According to rSCAN, AgRhPdZn [F-43m] has a near-Fermi-level density of states (DOS, window half-width ≈ 0.2 eV) of 0.832 states/eV per atom and an average Fermi velocity of 2.768 10⁵ m/s.
According to r2SCAN, the Te–Zn complex (TeSb–ZnGa) in GaSb (gallium antimonide) has a pairing energy ((Te_Sb–Zn_Ga)^{0} from Te_Sb^{+} + Zn_Ga^{-}, > 0 is attractive) of 0.41 eV.
According to HSE06, intermetallic Fe3Ni [P6_3/mmc] (remark: not the ground state; doubtful: the run may have ended in a false, metastable or unconverged electronic or spin state) has a wavenumber of the lowest-lying optical phonon at the Brillouin zone centre (negative if imaginary) of -624.5 cm-1.
According to PBEsol, the (100) face of intermetallic Fe4Pd4Ni5 [I4/m] (9.4 Å thick layer) has a near-Fermi-level density of states (DOS, window half-width ≈ 0.2 eV) of 0.848 states/eV per atom, a spin polarization P close to the Fermi level of -63.68 % and a largest local magnetic moment (spin contribution) of 3.143 Bohr magnetons.
According to PBEsol, HfZrV2Ge2 [I4mm] has a single-crystal elastic constant C33 of 314.8 GPa, a single-crystal elastic constant C44 of 100.7 GPa and a Poisson's ratio (Hill) of 0.289.
According to r2SCAN, intermetallic RbNa2Bi [Pmmn] has a computed Eg of 0.3 eV.
According to HSE06, Cu2HgSnS2Se2 [C2] has a computed largest Eg near the Fermi energy of 0.535 eV and a computed gap between the highest occupied and lowest unoccupied levels of 0.535 eV.
At the r2SCAN level, MgV2N3 [P63/mmc] shows a G of 198 GPa and an E-modulus of 477 GPa.
According to r2SCAN, ScTi4C5 (scandium titanium carbide) [I4/m] has a cell volume per atom of 11 Å3/atom.
According to r2SCAN, intermetallic LaNi9Zn2 [P4/mbm] has a Zn 3d electron count per atom (filled states) of 10 and an occupied Zn 3d band centre relative to EF of -7.34 eV.
According to r2SCAN, CaCo2Si (calcium cobalt silicide) [R-3m] has a main component Vzz of the EFG tensor at Ca of -4.76 ×10²¹ V/m², an EFG asymmetry parameter η at the Ca site of 0.00, a magnitude of the Ca quadrupole coupling constant of 4.70 MHz, a highest-frequency Ca NQR line of 1.01 MHz, a main component Vzz of the EFG tensor at Co of 4.37 ×10²¹ V/m² and an EFG asymmetry parameter η at the Co site of 0.00.
According to SevenNet-l3i5 (machine-learned potential), Mg6ZnGa2 [P-62m] has a B0 of 46 GPa.
According to r2SCAN+rVV10, amorphous Si0.77Mg0.23O1.77 (remark: a learned potential made the glass; this method failed its lab check; its conductivities tend to be low) has a thermal conductivity (Allen-Feldman, 100 K) of 0.432 W/(m K), a thermal conductivity (Allen-Feldman, 150 K) of 0.604 W/(m K), a thermal conductivity (Allen-Feldman, 200 K) of 0.724 W/(m K), a thermal conductivity (Allen-Feldman, 250 K) of 0.809 W/(m K), a thermal conductivity (Allen-Feldman, 400 K) of 0.961 W/(m K) and a thermal conductivity (Allen-Feldman, 500 K) of 1.02 W/(m K).
According to HSE06 + SOC, n-type conduction in Ba2YGaS5 (barium yttrium gallium sulfide) [P-1] has a highest power factor normalised by the relaxation time at 300 K of 3.7 ×10¹⁰ W/(m K² s), a highest power factor normalised by the relaxation time at 600 K of 10 ×10¹⁰ W/(m K² s) and a highest power factor normalised by the relaxation time at 900 K of 17 ×10¹⁰ W/(m K² s).
At the r2SCAN shifted to the HSE06 gap level, RbBeInF4 (rubidium beryllium indium fluoride) [P2_1/m] shows a refractive index at 589 nm at 46° to the c axis of 1.62, a refractive index at 589 nm for light polarized at 21° to a of 1.70 and a b-axis refractive index at 589 nm of 1.82.
At the r2SCAN+U level, NaNiAlF6 (sodium nickel aluminum fluoride) [P4_2nm] shows a shortest Al–F bond length of 1.82 Å, a shortest Ni–F bond length of 2.02 Å and a shortest Na–F bond length of 2.15 Å.
At the HSE06 level, MgMnO2 [Fd-3m] shows a computed Eg of 3.6 eV.
According to LDA, Sn3Ge7Si2 [Cm] ((010)-plane biaxial strain: -1%) has a near-Fermi-level density of states (DOS, window half-width ≈ 0.4 eV) of 0.121 states/eV per atom.
At the r2SCAN+rVV10 level, LiPuSbS4 [Imma] shows a VB1–VB2 splitting in the spin channel of the VBM of 0.09 eV.
According to MACE-MPA-0 (machine-learned potential), TiRhP (titanium rhodium phosphide) [P-62m] has a wavenumber of the lowest-lying optical phonon at the Brillouin zone centre (negative if imaginary) of 95.54 cm-1.
At the HSE06+BSE level, Rb2HgSiSe4 [I-42m] shows an Eb (lowest direct exciton) of 0.562 eV and a first bright exciton energy EX of 2.287 eV.
At the HSE06 level, the Al–Mo complex (AlIn–MoIn) in cubic In2O3 (remark: shallow levels aren't counted) shows a most positive stable charge state of 3 e and a lower limit of the stable charge-state range of 1 e.
According to r2SCAN, Na3LaP2 (sodium lanthanum phosphide) [P-3m1] has an in-plane (ab) hole effective mass of 2.0 m_0 and a hole effective mass along the c axis of 0.39 m_0.
According to PBEsol ΔSCF, scaled to measurement, LaMgAlSiN4 [I-4] has an estimated energy of the first Ce³⁺ 4f–5d absorption band of 2.53 eV.